Calculated properties

crystal & symmetry & system & theory & calculated band gap E$_g$ [eV] & observed \\
\hline
niobium diselenide & #186 & - & OFR2 & 0.00 & NbSe2 (trigonal prismatic polymorph): band gap = 0 eV (a metal, no gap) \\
MgMnSe$_2$ & #115 & - & PBEsol+DMFT & 2.67 & - \\
smithite (AgAsS$_2$) & #15 & - & TASK & 2.24 & band gap = 1.95 eV (powder, diffuse reflectance absorption edge) \\
HfGe & #62 & without spin polarization & r²SCAN & 0.00 & HfGe (Pnma): band gap = 0 eV (metallic, no gap) \\
Fr2PuBr6 & Fm-3m & - & r2SCAN+U & 1.30 & - \\
Cd2SeS & P-4m2 & 1 + 1 superlattice & r²SCAN & 1.23 & - \\
NaAg$_2$PO$_4$ & #121 & - & HSE06 & 1.90 & - \\
CdZn$_5$S$_4$Se$_2$ & #156 & under 1 GPa pressure & r²SCAN & 1.96 & - \\